We ran HSE06 on an As_{Sn} center in hexagonal YZnSn [P63/mmc] (1 in 12) and found that its electronic density of states near the Fermi level (within about 0.4 eV) is 0.184 states/eV per atom.

We ran r2SCAN+rVV10 on orthorhombic Cs2NaScSb2 [Ibam] and found that its electric field gradient (EFG) Vzz at antimony nuclei is 8.60 ×10²¹ V/m², its quadrupole asymmetry parameter for antimony is 0.15, its abs(CQ) for Sb is 113 MHz and its highest-frequency Sb NQR line is 33.7 MHz.

When the cubic In2O3 (110)/ferroelectric orthorhombic HfO2 (110) interface is calculated with r2SCAN+rVV10 with HSE06 band edges, the VBO (In2O3 relative to HfO2) is -0.23 eV and the CBO (In2O3 relative to HfO2) is -3.67 eV.

When orthorhombic CdBeSe2 [Pna21] is calculated with Boltzmann equation in r2SCAN, the fractional contribution of intermode tunnelling to κph at T = 300 K from the phonon Boltzmann equation in r2SCAN is 1.82 %, the κL,max/κL,min (r2SCAN, 300 K) is 1.17, the lattice thermal conductivity along the least conductive direction at 300 K (r2SCAN) is 6.08 W/(m K), the r2SCAN average phonon linewidth-to-frequency ratio at 300 K is 1.0 % and the lattice thermal conductivity (κxx + κyy + κzz)/3 at 300 K (r2SCAN, BTE) is 6.65 W/(m K).

When rhombohedral BaCaZn17 [R3m] is calculated with r2SCAN, the Re(ε) at 633 nm is -14 and the Im(ε) at 633 nm is 34.

When monoclinic C7H8N4O [P21] is calculated with r2SCAN+D3(BJ), the K0 is 12 GPa.

We ran r2SCAN+rVV10 on orthorhombic In4Ga3P3Se6(120) [F222] and found that its surface energy γ is 0.7 J m-2.

We ran r2SCAN on monoclinic Ba5Ge4 [C2/m] and found that its ε″ (interband, 3 eV) is 12 and its ε″ (interband, 5 eV) is 6.1.

We ran r2SCAN on zircon-type lutetium(III) phosphate and found that its clamped-ion dielectric permittivity ε(∞) is 3.17, its minimum optical phonon frequency at q = 0 is 119 cm^-1 and its highest zone-centre vibrational frequency including the LO shift is 1195 cm^-1.

We ran r2SCAN+U on triclinic manganese(III) orthophosphate (MnPO4) [P-1] and found that its convex hull distance ΔE_hull is 40 meV atom⁻¹ and its density ρ is 3.37 g/cm^3. As measured, MnPO4 (purpurite, Pnma) has a density of 3.4 g/cm³.

We ran r2SCAN+rVV10 on hexagonal Y6GaSb2 [P-62m] and found that its total ms (with SOC) is 5.90 μB per formula unit.

We ran r2SCAN+rVV10 on monoclinic KCaCdBr5 [C2/c] and found that its nearest-neighbour Cd–Br distance is 2.59 Å, its nearest-neighbour Ca–Br distance is 2.79 Å and its nearest-neighbour K–Br distance is 3.24 Å.

We ran LDA on tetragonal Zr2AgAl [P4/mmm] and found that its volume per atom is 18 A^3/atom.

When tetragonal Al2BP2As [I-4m2] is calculated with r2SCAN, the a is 3.654 Å, the c-axis lattice parameter is 16.24 Å, the density ρ is 3.087 g/cm^3, the average nearest-neighbor distance is 2.236 Å, the minimum first-shell coordination distance d_min of P is 2.121 Å and the first-shell P bond distance (max.) is 2.337 Å.

When conduction-band electrons in tetragonal tungstic oxide [P4/ncc] is calculated with r2SCAN + spin-orbit coupling, the S at carrier concentration 1e+18 cm⁻³ and T = 900 K is -612 μV/K, the S at carrier concentration 1e+19 cm⁻³ and T = 900 K is -415 μV/K, the S at carrier concentration 1e+20 cm⁻³ and T = 900 K is -217 μV/K and the S at carrier concentration 1e+21 cm⁻³ and T = 900 K is -49 μV/K.

When monoclinic Ca2Pt2Si [C2/c] is calculated with r2SCAN (remark: metallic, and in good metals electrons carry most of the heat), the Pugh's ratio B/G is 2.15, the vl is 4.23 km s⁻¹, the transverse acoustic velocity is 2.27 km s⁻¹, the average acoustic velocity is 2.53 km s⁻¹, the TD is 275 K and the minimum lattice thermal conductivity κ_min is 0.65 W/(m K).

We ran r2SCAN on orthorhombic Sr4MnN4 [Pnma] and found that its CBM effective mass is 8.10 mₑ.

We ran r2SCAN on trigonal In3GaB2As6 [P3m1] and found that its enthalpy of formation is 0.0 eV atom⁻¹.

We ran r2SCAN on tetragonal Zn8Sn [I4/mmm] and found that its electronic density of states near the Fermi level (within about 0.2 eV) is 0.276 states/eV per atom.

We ran r2SCAN on monoclinic Hf3Au4Al2 [C2/m] and found that its Hf 5d partial density of states at the Fermi level per eV per Hf atom is 0.99, its Au 5d partial density of states at the Fermi level per eV per Au atom is 0.12 and its Al 3p partial density of states at the Fermi level per eV per Al atom is 0.31.

We ran r2SCAN on rhombohedral NiCo3As3S5 [R3] and found that its maximum ρλ over the transport axes is 43.8 ×10⁻¹⁶ Ω m² and its charge-current spin polarization Pj is 100 %.

We ran r2SCAN on tetragonal V2ReRu [P4/mmm] and found that its bare plasma frequency ωpl is 5.27 eV, its root mean square (RMS) electron velocity on the Fermi surface is 4.12 ×10⁵ m/s, its resistivity–mean free path product (ρλ) is 8.10 ×10⁻¹⁶ Ω m², its min. plasma freq. is 4.88 eV, its maximum plasma energy ħω_p is 5.45 eV and its ρλ along the most favorable axis is 7.59 ×10⁻¹⁶ Ω m².

When Mg2Ge3O8 [P4332] (temperature: 300) is calculated with r2SCAN, the largest eigenvalue of κ_lat (r2SCAN, phonon BTE, T = 300 K) is 12.23 W/(m K), the isotopically pure average lattice thermal conductivity at 300 K (r2SCAN, BTE) is 12.37 W/(m K), the relative weight of four-phonon processes in the scattering of heat-conducting phonons at 300 K (r2SCAN Boltzmann transport) is 2.4 %, the MFP below which phonons contribute 50% of κ_lat at 300 K (r²SCAN, BTE) is 143.6 nm, the aa component of the lattice thermal conductivity tensor at 300 K (BTE with r2SCAN force constants) is 12.23 W/(m K) and the lattice thermal cond. κ_latt ∥ b (T = 300 K, r2SCAN, Boltzmann eq.) is 12.23 W/(m K).

We ran r2SCAN+rVV10 on Ba5InTe6 [C2/m] and found that its calculated E_gap is 0.2 eV.

When Mg2PdPt [Fm-3m] is calculated with r2SCAN, the CIELAB lightness L* is 85, the redness (a*) is -1, the b* value is 9 and the C* value in CIELAB color space is 9.

When orthorhombic Y2Co5Zn5 [Pmmm] is calculated with r2SCAN + spin-orbit coupling, the spin contribution to the magnetization is 0.43 T.

We ran r2SCAN+rVV10 on cubic InAs (110) covered by cubic SrMg (110) and found that its shortest distance across the interface is 2.79 Å and its interface dipole (ID) is -1.55 eV.

When holes in the valence band of tetragonal Cu2InGaTe4 [I-42m] is calculated with r2SCAN + spin-orbit coupling (remark: The undoped crystal's own electrons and holes change the coefficient by 10 μV/K or more up to 10¹⁸ per cm³ at 300 K, up to 10¹⁹ at 600 K and up to 10²⁰ at 900 K, and the second set's often at heavier doping and lower temperature too. Those values, of which some even have their sign reversed, hang on the gap, and on giving electrons and holes the same relaxation time. r2SCAN usually makes a gap too narrow. HSE06 gives these bands a gap of 0.62 eV), the (PF/τ)_max (600 K, abs(S) ≥ 100 μV/K) is 16 ×10¹⁰ W/(m K² s) and the (PF/τ)_max (900 K, abs(S) ≥ 100 μV/K) is 38 ×10¹⁰ W/(m K² s).

When orthorhombic Y4BCl6 [Pbam] is calculated with r2SCAN+rVV10, the maximum ρλ over the transport axes is 323 ×10⁻¹⁶ Ω m².

We ran r2SCAN shifted to the HSE06 gap on cubic K2NaCoH6 [Fm-3m] and found that its direct absorption onset at α = 10 μm⁻¹ is 5.87 eV, its 589 nm absorption coefficient due to k-conserving transitions is 0.00 per μm and its maximum theoretical PV efficiency for a 0.5-micrometer-thick absorber (direct absorption only) is 0.0 %.

We ran r2SCAN on Dy3Ir3Ga8 [Immm] and found that its Dy 5d partial density of states at the Fermi level per eV per Dy atom is 0.54, its Ir 5d partial density of states at the Fermi level per eV per Ir atom is 0.50, its Ga 4s partial density of states at the Fermi level per eV per Ga atom is 0.029 and its Ga 4p partial density of states at the Fermi level per eV per Ga atom is 0.29.

We ran PBEsol on ideal beta-cristobalite germanium oxide and found that its mean electronic dielectric constant ε∞ is 2.413, its direction-averaged n(0) is 1.553 and its extraordinary minus ordinary refractive index is 0.000. When GeO2 (P42/mnm) is measured, the electronic permittivity is 4.4 (along c). When GeO2 (hexagonal, P3121) is measured, the size of the birefringence is 0.04. When GeO2 (phase not stated) is measured, the refractive index is 2.016 (at 589 nm, cation coordination 6, mean if anisotropic).